OFR2 gives La2AgAl7 (P-4m2) an enthalpy of formation of -0.42 eV atom⁻¹. r2SCAN meta-GGA predicts that tetragonal Ca2Au3 intermetallic (P4/mbm) has a zz component of the Ca electric-field-gradient tensor in its principal axis system of 1.95 ×10²¹ V/m², an asymmetry parameter of the electric field gradient at Ca of 0.24, an abs(C_Q) for Ca of 1.92 MHz and a highest pure quadrupole resonance frequency of calcium of 0.410 MHz. r2SCAN+rVV10 predicts that monoclinic C8H12N2O2 (P21/c) has an abs(C_Q) for N of 1.79 MHz and a highest pure quadrupole resonance frequency of nitrogen of 1.60 MHz. r2SCAN+rVV10 gives an atomically thin sheet of trigonal Mg2MnI6 (magnesium manganese iodide) (P-31m) (2 layers) an energy of cleavage of 0.21 J m-2. r2SCAN+rVV10 gives monoclinic Cs3InO3 (cesium indium oxide) (C2/m) an electron mass 8° off the [101] direction of 0.38 m₀, an effective electron mass in the b direction of 0.41 m₀ and an electron mass 4° off the [10−1] direction of 0.57 m₀. vdW-DF3-opt2 predicts that hexagonal Al5C3N (P63mc) (-1% uniaxial strain along [11-20]) has a V/N of 11.4 Å^3/atom. Experimentally, unstrained Al5C3N (P63mc) has a volume of 11.22 Å³/atom (diffraction). r2SCAN+rVV10 predicts that orthorhombic Ba4SrS5 (barium strontium sulfide) (Immm) (at 300 K) has a lattice thermal conductivity κ_L in the a direction of 5.5 W/m·K, a LTC along the b-axis of 5.1 W/m·K and a phonon thermal conductivity parallel to c of 4.3 W/m·K. r2SCAN+rVV10 gives triclinic C9H15NO2 (P1) an energy above the ground-state hull of 107 meV per atom, a cohesive energy E_c of 4.54 eV atom⁻¹ and a theoretical density of 1.27 g cm⁻³.